DFT results

Task: estimate the HSE result for AgAlSnS$_4$ (I$\bar{4}$).
Answer: unit cell dimension a 5.822 Å, lattice parameter c 10.11 Å, density ρ 3.699 g/cm^3 and mean nearest-neighbour distance 2.326 Å

Q: What does r²SCAN give for NaCuC2 (P4/mmm) (+1% biaxial strain in the (110) plane)?
A: The unit cell dimension a is 3.737 Å, the lattice parameter c is 4.962 Å, the density ρ is 2.649 g/cm^3, the mean nearest-neighbour distance is 1.763 Å, the minimum distance from C to its nearest neighbors is 1.248 Å and the maximum first-shell C–neighbour separation r$_{max}$ is 1.248 Å.
In experiments on unstrained NaCuC2 (P4/mmm), a = 3.766 Å (X-ray powder diffraction).

Task: estimate the r²SCAN result for LaY$_2$In$_6$ (P6/mmm).
Answer: unit cell dimension a 8.556 Å, lattice parameter c 3.723 Å, density ρ 7.075 g/cm^3, mean nearest-neighbour distance 3.007 Å and minimum interatomic distance 2.807 Å

Task: estimate the r²SCAN result for Pb substituting for Ti (6-fold site) in Ti4AlN3 (P63/mmc) (4.17% Pb).
Answer: unit cell dimension a 3.007 Å, lattice parameter c 23.71 Å, avg. dopant–NN distance (6 neighbors) 2.376 Å and atomic volume change ΔΩ/Ω$_0$ 3.145 %

Task: estimate the GGA-PBEsol result for simple cubic BaBiO$_3$ (6 GPa).
Answer: unit cell dimension a 4.298 Å, density ρ 8.249 g/cm^3 and volumetric change -4.503 %
Measurements on BaBiO3 (orthorhombic) at ambient pressure find a density of 7.88 g/cm³.

Task: estimate the HSE result for Ag$_2$Mo$_2$O$_7$ (P$\bar{1}$) (remark: it relaxed far from the starting structure).
Answer: unit cell dimension a 6.036 Å, b lattice parameter 7.702 Å, lattice parameter c 7.700 Å, angle between the b and c axes 117.19 deg, ∠(a, c) 91.74 deg and interaxial angle gamma 95.65 deg
Experiment gives Ag2Mo2O7 (P-1) a = 6.095, b = 7.501, c = 7.681 Å (single crystal, single-crystal XRD, on the paper's own axes).

Task: estimate the GGA-PBEsol result for BaSrCu$_2$S$_2$F$_2$ (P4mm).
Answer: unit cell dimension a 3.970 Å, lattice parameter c 8.770 Å, density ρ 5.457 g/cm^3 and mean nearest-neighbour distance 2.429 Å

Q: What does GGA-PBEsol give for CoNi$_2$InSb (P$\bar{6}$m2)?
A: The unit cell dimension a is 4.124 Å, the lattice parameter c is 5.120 Å, the density ρ is 9.093 g/cm^3, the mean nearest-neighbour distance is 2.461 Å and the average bond length from Ni to its 11 closest atoms is 2.673 Å.

Q: What does r²SCAN give for Sr4SbPBr2 (#119)?
A: The unit cell dimension a is 6.382 Å, the lattice parameter c is 13.46 Å, the density ρ is 4.018 g/cm^3, the mean nearest-neighbour distance is 3.112 Å, the minimum distance from Br to its nearest neighbors is 3.193 Å and the maximum first-shell Br–neighbour separation r$_{max}$ is 3.491 Å.

Q: What does r²SCAN give for ordered Pt$_3$In$_{0.5}$Al$_{0.5}$ (P4/mmm)?
A: The unit cell dimension a is 3.953 Å, the lattice parameter c is 7.911 Å, the density ρ is 17.63 g/cm^3 and the mean nearest-neighbour distance is 2.745 Å.

Q: What does HSE06+D3 give for delta-Y$_2$S$_3$ (P2$_1$/m)?
A: The unit cell dimension a is 10.065 Å, the b lattice parameter is 3.966 Å, the lattice parameter c is 17.326 Å and the ∠(a, c) is 98.68 deg.

Task: estimate the HSE result for Ag2ZnSiO4 (Pc).
Answer: unit cell dimension a 5.468 Å, b lattice parameter 5.537 Å, lattice parameter c 8.811 Å, density ρ 5.874 g/cm^3, mean nearest-neighbour distance 1.854 Å and β angle of the conventional unit cell 127.7 deg
In experiments on it, a = 5.42 Å (powder X-ray diffraction, on the paper's own axes).

Q: What does HSE give for InAl$_2$B$_2$N$_5$ (Imm2) (+1.5% axial strain in the [001] direction)?
A: The unit cell dimension a is 2.893 Å, the b lattice parameter is 14.31 Å, the lattice parameter c is 4.432 Å, the density ρ is 4.714 g/cm^3, the mean nearest-neighbour distance is 1.716 Å and the minimum distance from N to its nearest neighbors is 1.567 Å.

Task: estimate the vdW-DF3-opt2 result for CuSiO$_3$·H$_2$O (R$\bar{3}$).
Answer: unit cell dimension a 14.635 Å and lattice parameter c 7.780 Å
Measurements on it find a = 14.61, c = 7.8 Å (dioptase (phenacite type)).

Q: What does r²SCAN give for TiNbVW (F-43m)?
A: The unit cell dimension a is 6.335 Å, the density ρ is 9.811 g/cm^3, the mean nearest-neighbour distance is 2.743 Å, the minimum distance from V to its nearest neighbors is 2.743 Å and the maximum first-shell V–neighbour separation r$_{max}$ is 2.743 Å.

Q: What does HSE give for HgZn$_4$SeTe$_4$ (Cm)?
A: The unit cell dimension a is 22.57 Å, the b lattice parameter is 4.335 Å, the lattice parameter c is 6.117 Å, the density ρ is 6.057 g/cm^3, the mean nearest-neighbour distance is 2.606 Å and the β angle of the conventional unit cell is 105.6 deg.